Calculated properties

- Y6CuAl5 (Cmmm): r²SCAN V/N 23.1 Å³ per atom
- sulphur dioxide (SO2) (Aea2, #41), +2% strain applied along the [010] axis: HSE06+D3 V/N 19.2 Å³ per atom [experimental value: unstrained SO2 (Aea2): volume 18.45 Å³/atom (143 K, diffraction)]
- Cd17 Rb2 (R-3m, #166): r²SCAN V/N 24.6 Å³ per atom
- C2 Si1 Ta1 (Pmn21, #31): GGA-PBEsol V/N 12.0 Å³ per atom
- CH2N4 (P1, #1): r2SCAN+D3(BJ) V/N 10.2 Å³ per atom
- gallium(III) nitride (GaN) (P42/mnm, #136): LDA V/N 11.6 Å³ per atom [experimental value: GaN (P63mc): volume 11.52 Å³/atom (diffraction)]
- Br5 Cd2 Cl1 Sr1 (Cm, #8): GGA-PBEsol V/N 31.9 Å³ per atom
- Al2SeS (P3m1): rVV10 V/N 23.9 Å³ per atom